First-principles data

When Rb2RuI6 [Fm-3m] is calculated with r²SCAN, the volume is 40.2 Å³/atom. We ran r²SCAN with HSE06 band edges on the VSi2/Si (100) interface, with P segregated at the interface (remark: this method failed its lab check) and found that its electron barrier is 0.60 eV and its hole barrier is 0.52 eV. We ran HSE06 with spin–orbit coupling on holes in Mg3TeO6 [R-3] (remark: The holes are so heavy that they may hop rather than move in bands, which the calculation assumes) and found that its Seebeck coefficient at 300 K (doping 1e+18 per cm³) is 774 μV/K, its Seebeck coefficient at 300 K (doping 1e+19 per cm³) is 576 μV/K, its Seebeck coefficient at 300 K (doping 1e+20 per cm³) is 378 μV/K and its Seebeck coefficient at 300 K (doping 1e+21 per cm³) is 183 μV/K. When n-type conduction in Ti(SeO3)2 [P21/c] is calculated with HSE06 with spin–orbit coupling, the highest power factor over relaxation time (300 K) is 17 ×10¹⁰ W/(m K² s), the highest power factor over relaxation time (600 K) is 29 ×10¹⁰ W/(m K² s) and the highest power factor over relaxation time (900 K) is 31 ×10¹⁰ W/(m K² s). When Ca2Ir2GaSi [P4mm] is calculated with r²SCAN, the lattice constant a is 4.200 Å, the lattice constant c is 6.924 Å, the density is 7.647 g/cm³, the mean distance to the nearest neighbour is 2.639 Å and the mean distance from Si to its 4 nearest neighbours is 2.396 Å. We ran HSE06 on TaIrP [Pnma] and found that its calculated band gap is 0.00 eV. When LaIn3S6 [P21/m] is calculated with r²SCAN, the electronic permittivity by r2SCAN is 7.59. We ran r²SCAN with HSE06 band edges on Sm vacancy in SmOF [R-3m] (in the growth that favours it most) and found that its formation energy with Fermi level in mid gap is 1.98 eV. We ran HSE06+D3(BJ) on Ca2LaP2 [R-3m] and found that its formation energy is -1.26 eV/atom. We ran r²SCAN on the TbAl2Si2 (0001) surface [P-3m1] (terminated by Al over Si) and found that its surface energy is 0.89 J/m2. We ran r²SCAN on Al2SbO5F [Pnma] and found that its electronic permittivity by r2SCAN is 3.31. When CaB6O4N4 [C2/c] is calculated with HSE06, the formation energy is -2.00 eV/atom. When RhNi [P4/mmm] is calculated with HSE06, the calculated band gap is 0.00 eV. We ran HSE06 with spin–orbit coupling on orthorhombic Cu2GeSe3 [Imm2] and found that its mean electron effective mass is 0.23 m_e. We ran HSE06 on YNbC2 [Pnma] and found that its calculated band gap is 0.00 eV. When Ti2NbCu2Zn5 [P4/mbm] is calculated with r²SCAN, the reflectance (450 nm) is 53 %, the reflectance (550 nm) is 56 %, the reflectance (633 nm) is 60 % and the reflectance (650 nm) is 60 %. When BaSrLa2N2Se2 [Pc] is calculated with PBEsol, the formation energy is -1.60 eV/atom. When KCaAsO4·8H2O [Amm2] is calculated with r²SCAN+rVV10, the field gradient Vzz (K) is -1.69 ×10²¹ V/m², the field gradient's asymmetry (K) is 0.82, the quadrupole coupling size (K) is 2.47 MHz, the highest NQR line (K) is 1.37 MHz, the field gradient Vzz (Ca) is 1.64 ×10²¹ V/m² and the field gradient's asymmetry (Ca) is 0.40. We ran r²SCAN on NaEuPS4 [P21/m] and found that its mean electron effective mass is 0.91 m_e. We ran r²SCAN+rVV10 with HSE06 band edges on monoclinic ScNbO4 (010) grown on orthorhombic Na2PtO2 (011) and found that its valence offset (film less substrate) is -2.49 eV and its conduction offset (film less substrate) is -0.546 eV. When YAg2Si2 [I4/mmm] is calculated with r²SCAN, the bulk modulus is 106 GPa. We ran r²SCAN on SiB6 [R-3m] and found that its elongation of the equilibrium shape is 1, its flatness of the equilibrium shape is 1.156, its share of the equilibrium shape on its main form of face is 41 %, its mean surface energy of the equilibrium shape is 1.68 J/m², its formation energy of a 5 nm particle is 0.172 eV per atom and its sphericity of the equilibrium shape is 0.93. We ran r²SCAN on the Ca2PdAl3 (10-11) surface [P63/mmc] (terminated by half a plane of Pd over Al) and found that its tensile surface stress averaged over directions is 1.1 N/m. When n-type conduction in Sr3SeS2 [Immm] is calculated with r²SCAN with spin–orbit coupling, the Seebeck coefficient at 900 K (doping 1e+18 per cm³) is -637 μV/K, the Seebeck coefficient at 900 K (doping 1e+19 per cm³) is -439 μV/K, the Seebeck coefficient at 900 K (doping 1e+20 per cm³) is -245 μV/K and the Seebeck coefficient at 900 K (doping 1e+21 per cm³) is -88 μV/K. As measured, unstrained CaNb2O6 (Pbcn) has a highest zone-centre phonon of 904 cm⁻¹ (powder, FT-Raman at room temperature). When CaNb2O6 [C2/m] (under biaxial strain of +0.5% in the (001) plane) is calculated with PBEsol (remark: without LO-TO splitting), the highest zone-center phonon frequency is 847 cm-1. We ran r²SCAN on GdY3V4O16 [C222] (for T = 600 K) and found that its cubic forces at classical thermal displacements percent of harmonic is 19, its four phonon percent of heat carrying phonons scattering is 13 and its tunnelling percent of conductivity is 21. When NaH2N [P-421m] (-1% biaxial strain in the (001) plane) is calculated with PET-OMat-S+D3(BJ) (machine-learned potential), the energy relative to the unstrained cell is 0.405 meV/atom and the mean in-plane stress, positive in tension is -0.694 GPa. We ran PBEsol on Y2ScSi2 [P4/mbm] and found that its formation energy is -0.84 eV/atom. When CsMg2Zn2P3 [Pmmm] is calculated with r²SCAN shifted to the HSE06 gap, the calculated onset above band gap is 0.14 eV, the onset of direct absorption at 10 per μm is 3.08 eV, the direct absorption at 589 nm is 2.1 per μm and the efficiency of an ideal solar cell 0.5 μm thick by direct absorption is 22.2 %. We ran HSE06 on BeCu2Cl4 [I-42m] (at 8 GPa) and found that its lowest optical phonon at the zone centre (negative if imaginary) is 59.36 cm⁻¹. In the lab, Bi2Ge3Te6 (R-3m) shows a band gap of 0.24 eV (0 K). We ran HSE06 on Bi2Ge3Te6 [R3m] and found that its calculated band gap with spin-orbit coupling is 0.00 eV. When Na4K2I5Cl [C2/m] (+2.4% shear deformation between [010] and [001]) is calculated with HSE06, the hole mass (harmonic mean over directions) is 0.987 m_e, the energy relative to the unstrained cell is 0.424 meV/atom and the shear stress is 0.160 GPa.